Simulation summary

Bi2Sb4Se3Te6 in C2/m, monoclinic, 2D slab, 1-layer-thick film by PBE+D3(BJ) -> VBM depth below vacuum 5.07 eV
NaInSeS in R3m by r²SCAN -> CBM effective mass 0.40 m₀
AlB3N3P in P3m1 by r2SCAN+D3(BJ) -> CBM effective mass 0.39 m₀
WSeTe in P63mc, hexagonal, 2D slab, 2-layer by CHGNet 0.3.0+D3(BJ) (machine-learned potential) -> energy of cleavage 0.63 J/m²
Co4I3Br3Cl2 in P2, monoclinic by r2SCAN+U+rVV10 -> atomic volume 31.0 A^3/atom
PdLi3H3 in P4/nmm, tetragonal by r²SCAN -> magnetic moment 0.00 μ_B/atom
Hg2SO4 in P2/c by r2SCAN+D4 -> mass density 7.10 g/cm^3, energy above the convex hull of competing phases -70 meV per atom
BaSbO5H3 in P-1, triclinic by PBE -> atomic volume 12.8 A^3/atom
Y2Bi2Th3O12 in I4/mmm by r2SCAN+rVV10 -> mass density 8.63 g/cm^3, energy above the convex hull of competing phases 34 meV per atom, crystal binding energy relative to isolated atoms 6.90 eV per atom
rock-salt SrSe in Fm-3m, -3% biaxial strain in the (001) plane by PBEsol -> lowest zone-center optical phonon frequency (negative if imaginary) 120.3 cm⁻¹, κl,avg (300 K) 19.39 W m⁻¹ K⁻¹, κph(300 K) perpendicular to the c axis 22.48 W m⁻¹ K⁻¹, c-axis component of the lattice thermal conductivity tensor at 300 K 13.20 W m⁻¹ K⁻¹, isotopically pure lattice thermal conductivity κ_pure at 300 K, averaged over x, y and z 20.59 W m⁻¹ K⁻¹
IrFeSi in P-62m, hexagonal by r²SCAN -> mass density 11.37 g/cm^3, crystal binding energy relative to isolated atoms 5.91 eV per atom, total density of states (TDOS) at EF 0.40 per eV per atom
V3BC2 in Cmcm, orthorhombic by r²SCAN -> E_f -0.67 eV per atom
SnSrO3 in P4/mbm, tetragonal, (001)-plane biaxial strain: -0.75% by PBE -> calculated band gap Eg 1.49 eV; vs measured: unstrained SnSrO3 (Pnma): band gap 4.1 eV
AlGaSb2 in P3m1 by PBEsol -> atomic volume 28.9 A^3/atom
SnBrCl in Pnma, orthorhombic by the Bethe-Salpeter equation (on r2SCAN's bands) -> BSE-calculated electron–hole binding energy of the lowest-lying spin-singlet exciton 0.438 eV, energy separation from S1 to the first bright excitonic state 48 meV, total oscillator strength of the first bright excitonic transition 1.33 per nm³, oscillator strength of the first bright exciton along its strongest polarization direction 4.0 per nm³, energy of the lowest singlet exciton relative to the lowest triplet 316.7 meV
diamond (C), doped with 10^20 cm⁻³ B, grown at 1700 °C by VASP (PBEsol) (remark: in holes, at the solubility limit) -> common logarithm of the doping limit per cubic centimetre 20.32
Ir2Y2Ge3As in Immm, orthorhombic by r²SCAN -> mass density 9.36 g/cm^3, crystal binding energy relative to isolated atoms 5.51 eV per atom, total density of states (TDOS) at EF 0.37 per eV per atom
reidite (ZrSiO4) by HSE06 -> calculated Eg (direct) 6.177 eV
YLiS2 in P-3m1, trigonal by r²SCAN -> mass density 3.19 g/cm^3, energy above the convex hull of competing phases 59 meV per atom, crystal binding energy relative to isolated atoms 4.97 eV per atom
Ag2IBr in P3m1 by HSE06 -> calculated band gap Eg 2.25 eV
PbLi2O3 in C2/c, monoclinic by r2SCAN, of the electrons alone -> refractive index 2.202, birefringence δ 0.171
Na3PAs2Br2 in Fmm2, orthorhombic by PBE+D4 -> CBM effective mass 1.27 m₀
Na3NbSbO14P3 in Cc, monoclinic by r²SCAN -> mass density 3.61 g/cm^3, energy above the convex hull of competing phases 32 meV per atom, crystal binding energy relative to isolated atoms 5.17 eV per atom
La2MgIrO6 in P21/c by r²SCAN -> maximum local moment m_max 0.45 μB; vs measured: ordered moment 0.6 μB (for Ir, new refinement of earlier neutron powder data)